monoclinic AlZn2La8 (No. 12) by r²SCAN => electronic DOS at the Fermi energy 0.96 per eV per atom
orthorhombic BaN2F (No. 59) by r²SCAN => lightness (L*) 14, CIELAB a* 0.00, CIELAB b* (+ yellow, − blue) -17, CIE 1976 a,b chroma 17
ZrTiO4 (P-421m), (100) surface, 7.1 Å film by HSE12 => calculated lowest direct bandgap 4.845 eV; vs experimental value: bulk ZrTiO4 (alloy, Pbcn): band gap = 3.65 eV (diffuse reflectance at room temperature)
trigonal FeMn4Ge3 (No. 162), (10-10) face by r²SCAN => γ_surf 1.37 J m-2
tetragonal SnSi5 (No. 119) by GFN1-xTB (tight binding) (remark: without LO-TO splitting) => highest Γ-point phonon frequency 455 cm-1
tetragonal dipotassium tellurate (No. 121) by SevenNet-0+D3(BJ) (machine-learned potential) => lowest zone-center optical phonon frequency (negative if imaginary) 54.63 cm-1
La2Mg4RhIr (Amm2) by r²SCAN => reflectance at 450 nm 52 %, reflectance at 550 nm 53 %, reflectance at 633 nm 51 %, reflectance at 650 nm 51 %
orthorhombic xenon dibromide (No. 51), non-spin-polarized by r²SCAN+rVV10 => mass per unit volume 4.05 g/cm3, cohesive energy Ec 1.05 eV atom⁻¹
monoclinic TaSbO4 (No. 7) by r²SCAN => convex hull distance ΔE_hull 94 meV atom⁻¹, cohesive energy Ec 5.97 eV atom⁻¹, mass per unit volume 7.44 g/cm3, heat of formation with spin-orbit effects included -2.319 eV atom⁻¹; vs experimental value: TaSbO4 (stibiotantalite, Pna21): density = 7.53 g/cm³
orthorhombic tin antimonide (No. 51), SL with (m, n) = (1, 1) by r²SCAN (remark: doubtful: the k-mesh, or the interpolation on it, may be too coarse) => lattice parameter a 6.008 Å, b 5.908 Å, c lattice constant 3.203 Å
GdYCr2O8 (I-4m2) by r²SCAN+U => net magnetic moment μ 0.75 Bohr magnetons per atom
orthorhombic IrTa (No. 62), in the TaCo lattice by LDA => calculated Eg 0.00 eV
1L-HfSe2/1L-PdSe2 by r²SCAN+rVV10 with HSE06 band edges => band offset CBM(HfSe2) − CBM(PdSe2) -1.01 eV
orthorhombic beryllium silicon nitride (No. 26) by r²SCAN => CB to CB+1 separation ΔE at the CBM k-point 2.85 eV, minimum VB1–VB2 splitting over states near the VBM 0.05 eV, effective hole mass mh* along the direction of smallest mass 0.87 m0, largest principal effective mass of holes 5.77 m0, depth of the highest opposite-spin valence state below the valence band maximum 0.00 eV, VB1–VB2 splitting at the VBM 0.10 eV
amorphous Ge46As11Se31S12 by r²SCAN+rVV10 (remark: a learned potential made the glass) => electronic contribution to the dielectric constant 11.6, εs 20.5
monoclinic La5Sb2 (No. 15) by r²SCAN+rVV10 => largest magnetic moment from the spin density integrated over an atomic sphere 0.24 μ_B, energy difference E_non-AM − EAM between the most stable non-altermagnetic and altermagnetic orders -11 meV per magnetic atom